{"formula": "MgAg2Al2", "sg": "C2/m", "case": "+2.4% biaxial strain in the (001) plane", "xc": "r2SCAN+SOC", "mean atomic volume [Å^3/atom]": 17.7}
{"formula": "C10H12CuN8S2", "sg": "P21/c", "xc": "r2SCAN+rVV10", "mean atomic volume [Å^3/atom]": 10.6}
{"formula": "Al4Cu2Ir", "sg": "Cmmm", "xc": "HSE06", "mean atomic volume [Å^3/atom]": 14.4}
{"formula": "V3Ta", "sg": "Fm-3m", "xc": "PBEsol", "mean atomic volume [Å^3/atom]": 14.2}
{"formula": "Ti2Ni12P7", "sg": "P-6", "xc": "r²SCAN", "mean atomic volume [Å^3/atom]": 11.4}
{"formula": "CaYMn4Ge4", "sg": "P4/mmm", "xc": "r²SCAN", "mean atomic volume [Å^3/atom]": 18.5}
{"formula": "YbNi2Si2", "sg": "I4/mmm", "case": "-1.5% biaxial strain in the (100) plane", "xc": "PBEsol", "mean atomic volume [Å^3/atom]": 14.2}
{"formula": "Cr2PdTe6", "sg": "P-31m", "xc": "OFR2", "mean atomic volume [Å^3/atom]": 25.1}
{"formula": "ordered Hg0.25Zn0.75Se0.25Te0.75", "sg": "R3m", "xc": "r2SCANh", "mean atomic volume [Å^3/atom]": 28.6}
{"formula": "AlGa3N3P", "sg": "Cm", "xc": "SevenNet-0 (machine-learned potential)", "mean atomic volume [Å^3/atom]": 13.6}
{"formula": "CuCaGe2O6", "sg": "C2/c", "observed": "CuCaGe2O6 (P21/c): volume 11.76 Å³/atom (298 K, diffraction)", "xc": "r²SCAN", "mean atomic volume [Å^3/atom]": 11.9}
{"formula": "Na2ThUN4", "sg": "P2/m", "xc": "r²SCAN", "mean atomic volume [Å^3/atom]": 15.7}
{"formula": "ordered Rb0.5K0.5CaSb", "sg": "P4mm", "xc": "PBEsol", "mean atomic volume [Å^3/atom]": 38.6}
{"formula": "PtPd2Sc", "sg": "P4/mmm", "xc": "r²SCAN", "mean atomic volume [Å^3/atom]": 15.7}
{"formula": "Hg7WAs8P8", "sg": "P1", "xc": "r2SCAN+rVV10", "mean atomic volume [Å^3/atom]": 23.5}
{"formula": "TaP", "sg": "I41md", "case": "-1% uniaxial strain along [001]", "xc": "r2SCAN+rVV10", "mean atomic volume [Å^3/atom]": 15.6}
{"formula": "HfTiMnRh", "sg": "P4mm", "xc": "r2SCAN+rVV10", "mean atomic volume [Å^3/atom]": 14.9}
{"formula": "Ga2Ir2Sr2B", "sg": "C2/m", "xc": "r²SCAN", "mean atomic volume [Å^3/atom]": 21.0}
{"formula": "K5H4Cl", "sg": "Immm", "xc": "PET-MAD-S 1.6+D3(BJ) (machine-learned potential)", "mean atomic volume [Å^3/atom]": 24.1}
{"formula": "C7H5NO5", "sg": "P-1", "case": "under biaxial strain of +0.75% in the (001) plane", "observed": "unstrained C7H5NO5 (P-1): volume 10.21 Å³/atom (298 K, diffraction)", "xc": "r2SCAN+D3(BJ)-ATM", "mean atomic volume [Å^3/atom]": 9.7}
{"formula": "BiSbSeTe2", "sg": "P2/m", "case": "+1.5% uniaxial deformation along [010]", "xc": "LDA", "mean atomic volume [Å^3/atom]": 30.2}
{"formula": "B2AsP", "sg": "P-4m2", "xc": "PBEsol", "mean atomic volume [Å^3/atom]": 12.6}
{"formula": "Y2GaN3", "sg": "C2/c", "xc": "r²SCAN", "mean atomic volume [Å^3/atom]": 13.6}
{"formula": "KLi6WO6", "sg": "R-3m", "xc": "r2SCAN+U", "mean atomic volume [Å^3/atom]": 9.9}
{"formula": "Ga2SeTe2", "sg": "Imm2", "xc": "PBEsol", "mean atomic volume [Å^3/atom]": 28.9}
{"formula": "RhAcF7", "sg": "P21", "xc": "r²SCAN", "mean atomic volume [Å^3/atom]": 15.9}
{"formula": "InNi5Sc12", "sg": "Immm", "xc": "r²SCAN", "mean atomic volume [Å^3/atom]": 19.7}
{"formula": "Pt4PdTi5", "sg": "P4/mmm", "xc": "r²SCAN", "mean atomic volume [Å^3/atom]": 15.4}
{"formula": "Hf2Zr2O", "sg": "C2/m", "xc": "r²SCAN", "mean atomic volume [Å^3/atom]": 18.7}
{"formula": "RuSi2Al6", "sg": "P-62m", "xc": "PBEsol", "mean atomic volume [Å^3/atom]": 15.7}
{"formula": "ordered Si0.5Ge0.5", "sg": "P21", "case": "4/4 superlattice", "xc": "Tersoff (force field)", "mean atomic volume [Å^3/atom]": 20.4}
{"formula": "Li2ZnGeTe4", "sg": "I-4", "xc": "PBEsol", "mean atomic volume [Å^3/atom]": 29.1}